DFT results

r2SCAN+rVV10 run on CdSb7As in No. 8 finished: net magnetic moment μ = 0.00 μ_B/atom
rev-vdW-DF2 run on CdI2-type hafnium disulfide, 2D sheet, 1 layer finished: energy of cleavage = 0.35 J/m²
PET-MAD-S 1.6 (machine-learned potential) run on AlB2-type hafnium diboride finished: average volume per atom = 9.8 Å³ per atom [experiment: volume 9.90 Å³/atom (diffraction)]
GGA-PBE run on NiAgCu2 in P4/mmm (remark: doubtful) finished: average Fermi velocity = 4.502 10⁵ m/s
r²SCAN run on EuPd2AuSb in No. 129 finished: density = 10.44 g/cm3, cohesive energy of the solid = 3.95 eV per atom, electronic density of states at the Fermi level N(E_F) = 0.67 per eV per atom
PET-OMat, quasi-harmonic to first order (on a structure that the potential relaxed and DFT didn't) run on CuCoMn2O6 in No. 1 finished: average linear thermal expansion coefficient at 300 K (machine-learning potential) = 8.4 ×10⁻⁶ K⁻¹, average coefficient of linear thermal expansion between 300 and 1000 K from a machine-learned interatomic potential = 10.1 ×10⁻⁶ K⁻¹, MLIP-predicted coefficient of thermal expansion α_a at 300 K = 11.9 ×10⁻⁶ K⁻¹, coefficient of thermal expansion in the b direction at 300 K calculated with a machine learning interatomic potential = 11.9 ×10⁻⁶ K⁻¹, α_c (300 K, MLIP) = 1.3 ×10⁻⁶ K⁻¹
r²SCAN run on AcCuSn in P42mc finished: average volume per atom = 27.4 Å³ per atom
r²SCAN run on Cs3Mn4F12 in P4/mmm finished: heat of formation = -2.93 eV per atom
r2SCAN+U run on NiTcO3 in R-3 (remark: the magnetic order is undecided) finished: maximum on-site magnetic moment = 1.64 μB, μ_0M = 0.00 T, ferromagnetic stabilization energy relative to the lowest competing magnetic order = -175 meV per magnetic atom
r2SCAN+rVV10 run on Rb2Sr2Zn2Te7 in No. 12 finished: density = 4.95 g/cm3, E_hull (compound itself excluded from the hull) = 51 meV atom⁻¹, cohesive energy of the solid = 3.11 eV per atom
r2SCANh run on Li3BiO4 in No. 136 finished: computed band gap E_g = 2.67 eV
r2SCAN+rVV10, without spin-orbit coupling run on K3AuSO4 in No. 215 finished: m_e* = 0.80 mₑ
DFT-LDA run on 2H-AgGaO2 in P63/mmc finished: m_e* = 0.34 mₑ
isotropic Eliashberg theory in PBEsol run on Nb2RuH in No. 140 finished: isotropic Eliashberg T_c = 11.2 K
r²SCAN run on Pt2BiSb in P-6m2 finished: heat of formation = -0.34 eV per atom
DFT-LDA run on CdCl2-type cadmium bromide in No. 166, +3% uniaxial strain along [11-20] finished: total energy per atom referenced to zero strain = 3.033 meV atom⁻¹, uniaxial normal stress (compression negative) = 1.223 GPa
r²SCAN run on LuScNi2Sn in No. 59 finished: K_0 = 110 GPa
Boltzmann equation in PET-MAD, on a structure that the potential relaxed and DFT didn't run on NaSrAs in No. 216, temperature: 300, grain: 50 finished: off-diagonal share of the lattice thermal conductivity at 300 K in an MLIP-based BTE calculation = 3 %, fraction of the scattering of heat-carrying phonons arising from four-phonon (4ph) processes at 300 K in a Boltzmann transport calculation with a machine learning interatomic potential (MLIP) = 9 %, phonon mean free path at 50% cumulative lattice thermal conductivity at 300 K (BTE, machine-learning potential) = 26.8 nm, direction-averaged κ_L for 50 nm grains at 300 K from the phonon BTE with an MLIP = 2.02 W/mK
r²SCAN run on RbAlGeO4 in Pna21 finished: net magnetic moment μ = 0.00 μ_B/atom
GGA-PBEsol run on Co4HfZrSi4 in No. 65 finished: average volume per atom = 13.1 Å³ per atom
r²SCAN run on Sc2Zr3S7 in No. 12 finished: photon-energy span of the optically clear window above the lowest-lying plasmon mode = 0.00 eV, width of the spectral range with hyperbolic behavior = 0.00 eV, metric chroma (C*) = 11, L* colour parameter = 51, CIELAB red–green component = 10, b* (yellowness/blueness) = 2
r²SCAN run on SrRhSn2 in Cmcm finished: planar-surface α_s = 47 %, plasmonic quality factor −ε_1/ε_2 at 633 nm = 0.00, spectral reflectance at 633 nm = 41 %, visible light transmittance of a film 10 nm thick = 40 %
GGA-PBE run on TmB2C2 in No. 127 finished: density = 7.21 g/cm3, E_hull (compound itself excluded from the hull) = 8 meV atom⁻¹, electronic density of states at the Fermi level N(E_F) = 0.17 per eV per atom
SevenNet-l3i5+D3(BJ) (machine-learned potential) run on Cd2I3Cl in No. 166, 2D sheet, 1 layer finished: energy of cleavage = 0.19 J/m²